{"compound": "Y₃GeC", "space_group": "Pm-3m", "method": "r2SCAN+rVV10", "density [g/cm³]": 5.29, "energy above competing phases [meV/atom]": 47, "cohesive energy [eV/atom]": 5.64, "states at Fermi level [per eV per atom]": 0.43}
{"compound": "GaS", "system": "bromine at the sulfur position (Br_S) in a sheet, sublattice concentration 1/18", "method": "DFT (PBEsol)", "lattice constant a [Å]": 3.603, "height between the outermost atoms [Å]": 5.224, "mean distance from the doped site to its 3 nearest neighbours [Å]": 2.685, "change in area per atom [%]": 0.462}
{"compound": "GaNbO₄", "space_group": "C2/m", "method": "r2SCAN+rVV10", "net magnetic moment [μB per atom]": 0.00}
{"compound": "AsAlNSb", "space_group": "R3m", "system": "constrained to the InAlNSb lattice", "method": "DFT (r2SCAN)", "remark": "doubtful", "mean Fermi velocity [10⁵ m/s]": 5.846}
{"compound": "grattarolaite (Fe3O3(PO4))", "space_group": "R3m", "system": "element: Fe", "method": "PBEsol+U+V", "mean U by linear response [eV]": 6.38, "mean V to the ligands by linear response [eV]": 1.34, "d share of the valence-band top by PBEsol+U+V [%]": 12}
{"compound": "Na₂CuP", "space_group": "Cmcm", "method": "r2SCAN+rVV10", "lowest optical vibration [cm⁻¹]": 109, "highest vibration at Γ, with the longitudinal shift [cm⁻¹]": 400, "frequency of Na in step with its own copies [cm⁻¹]": 162}
{"compound": "ThHgSn₄", "space_group": "P4/mmm", "method": "r2SCAN+rVV10", "density [g/cm³]": 9.50, "energy above competing phases [meV/atom]": 72, "cohesive energy [eV/atom]": 3.74, "states at Fermi level [per eV per atom]": 0.44}
{"compound": "Sr₂PbN", "space_group": "R-3m", "system": "element: Pb", "method": "a learned potential, harmonic, on a structure that the potential relaxed and DFT didn't", "lowest optical phonon at Γ (negative if imaginary) by a learned potential [cm⁻¹]": 38, "highest phonon at Γ without the LO shift by a learned potential [cm⁻¹]": 409, "lowest phonon among the waves that double the cell (negative if imaginary) by a learned potential [cm⁻¹]": -43, "most imaginary phonon (negative, or 0 if there is none) by a learned potential [cm⁻¹]": -43, "top of the phonon spectrum by a learned potential [cm⁻¹]": 438}
{"compound": "ZnMn2Se4", "space_group": "Fd-3m", "system": "transition: Curie", "method": "PBE force theorem", "Curie-Weiss temperature by the force theorem [K]": 274, "magnon bandwidth by the force theorem [meV]": 47, "spin-wave stiffness by the force theorem [meV Å²]": 249, "measured": "Curie-Weiss temperature -560 K (spinel)"}
{"compound": "SrNi₅Sb₃", "space_group": "Cmcm", "system": "compare: mixture", "method": "DFT (PBE)", "band gap in PBE [eV]": 0.00}
{"compound": "rock-salt ScSe", "space_group": "Fm-3m", "method": "DFT (PBEsol)", "remark": "doubtful", "resistivity at 300 K [μΩ cm]": 49.6}
{"compound": "zinc-blende AlP", "space_group": "F-43m", "method": "DFT (PBEsol)", "mean lattice thermal conductivity at 300 K [W/(m K)]": 84.22, "mean lattice thermal conductivity at 300 K with a single isotope of each element [W/(m K)]": 84.22, "measured": "thermal conductivity 90 W/(m K) (zincblende, 298 K)"}
{"compound": "CsRbOs₄O₁₂", "space_group": "I-4m2", "method": "DFT (r2SCAN)", "remark": "doubtful: it includes the strain energy of another functional's geometry", "formation energy [eV per atom]": -1.34}
{"compound": "CaAu3Ge2", "space_group": "Imma", "method": "DFT (r2SCAN)", "net magnetic moment [μB per atom]": 0.00}
{"compound": "cubic SrTiO₃", "space_group": "Pm-3m", "system": "ε_[001] = -2%, uniaxial", "method": "DFT (LDA)", "lowest optical phonon at the zone centre (negative if imaginary) [cm⁻¹]": -99.20, "mean electronic relative permittivity": 6.303, "measured": "unstrained SrTiO3 (cubic perovskite, Pm-3m): electronic permittivity 5.1 (single crystal, ellipsometry)"}
{"compound": "TaVN", "space_group": "P3m1", "method": "PET-MAD-S 1.6 (machine-learned potential)", "lowest optical phonon at the zone centre (negative if imaginary) [cm⁻¹]": 101.3}
{"compound": "GaB₃N₃As", "space_group": "Cm", "system": "2D form, 1 monolayer", "method": "DFT (LDA)", "cleavage energy [J/m²]": 0.24}
{"compound": "Li₂GeS₃", "space_group": "Fdd2", "method": "DFT (r2SCAN)", "formation energy [eV per atom]": -1.02}
{"compound": "CsIrAs", "space_group": "P4/nmm", "method": "r2SCAN+rVV10", "volume [Å³ per atom]": 33.1}
{"compound": "GeB₅O₇F₃", "space_group": "Cc", "system": "temperature: 300", "method": "PET-MAD, anharmonic (SCPH), on a structure that the potential relaxed and DFT didn't", "lowest static frequency in the superlattice at 300 K by SCPH in a learned potential [cm⁻¹]": 37, "static frequency of the softest mode that doubles the cell at 300 K by SCPH in a learned potential [cm⁻¹]": 37, "static frequency of the lowest optical mode at Γ, if it's polar, at 300 K by SCPH in a learned potential [cm⁻¹]": 37, "anharmonicity σ, with zero-point motion, at 300 K by SCPH in a learned potential": 0.24, "vibrational free energy at 300 K by SCPH in a learned potential [meV per atom]": 91.9, "temperature from which it is stable by SCPH in a learned potential [K]": 0.0}
{"compound": "La₂CuNiO₆", "space_group": "C2/m", "method": "r2SCAN+U", "remark": "the magnetic order is undecided", "largest atomic moment [μB]": 0.90, "magnetisation [T]": 0.00, "size of the spin polarisation at Fermi level [%]": 0.0}
{"compound": "MnCl₂", "space_group": "P4₂/nmc", "method": "r2SCAN+U", "density [g/cm³]": 2.56, "measured": "MnCl2 (scacchite, R-3m): density 2.977 g/cm³ (298 K, specific gravity)"}
{"compound": "ordered Zr₀.₅Hf₀.₅O₂", "space_group": "I4₁/a", "system": "constrained to the ZrGeO₄ lattice", "method": "DFT (PBEsol)", "mean electron effective mass [electron masses]": 1.02}
{"compound": "TiVC₂", "space_group": "R-3m", "method": "PET-OMat-S (machine-learned potential)", "volume [Å³ per atom]": 9.6}
{"compound": "Mg3Fe3O8", "space_group": "C2/m", "method": "r2SCAN+U", "density [g/cm³]": 4.08, "energy above competing phases [meV/atom]": 52, "states at Fermi level [per eV per atom]": 0.22}
{"compound": "Tl₃GaF₆", "space_group": "C2/m", "method": "r2SCAN+rVV10", "shear modulus [GPa]": 8, "Young's modulus [GPa]": 22}
{"compound": "Au6SeS3", "space_group": "P1", "system": "gap: HSE06", "method": "the Bethe-Salpeter equation (on r2SCAN's bands)", "binding energy of the lowest singlet exciton by the Bethe-Salpeter equation [eV]": 0.562, "height of the first bright exciton above the lowest singlet [meV]": 541, "height of the lowest singlet exciton above the lowest triplet [meV]": 333.0}
{"compound": "KCuF5", "space_group": "P21", "method": "DFT (r2SCAN)", "density [g/cm³]": 3.45, "energy above competing phases [meV/atom]": 18, "cohesive energy [eV/atom]": 3.19}
{"compound": "YPt₃H", "space_group": "P6₃/mmc", "method": "DFT (PBEsol)", "density [g/cm³]": 15.67, "states at Fermi level [per eV per atom]": 0.21}
{"compound": "B1 LiCl", "system": "under 2 GPa pressure", "method": "DFT (r2SCAN)", "hole mass (harmonic mean over directions) [m_e]": 1.106}
{"compound": "Lu", "space_group": "P6₃/mmc", "system": "under 8 GPa pressure", "method": "DFT (PBEsol)", "lowest optical phonon at the zone centre (negative if imaginary) [cm⁻¹]": 76.95, "resistivity from phonons at 300 K (in the basal plane) [μΩ cm]": 51.45, "resistivity from phonons at 300 K (along c) [μΩ cm]": 25.68, "electron-phonon coupling constant λ": 0.750, "electrons' mean free path at 300 K [nm]": 2.377, "measured": "Lu (P63/mmc) at ambient pressure: resistivity 76.6 μΩ cm (in the basal plane, 295 K, handbook value), resistivity 34.7 μΩ cm (along c, 295 K, handbook value), electron–phonon coupling constant 0.31"}
{"compound": "Zn3In2O6", "space_group": "R3m", "method": "DFT (r2SCAN)", "electronic permittivity": 4.46, "lowest optical vibration at Γ [cm⁻¹]": 54, "highest vibration at Γ, with the longitudinal shift [cm⁻¹]": 742}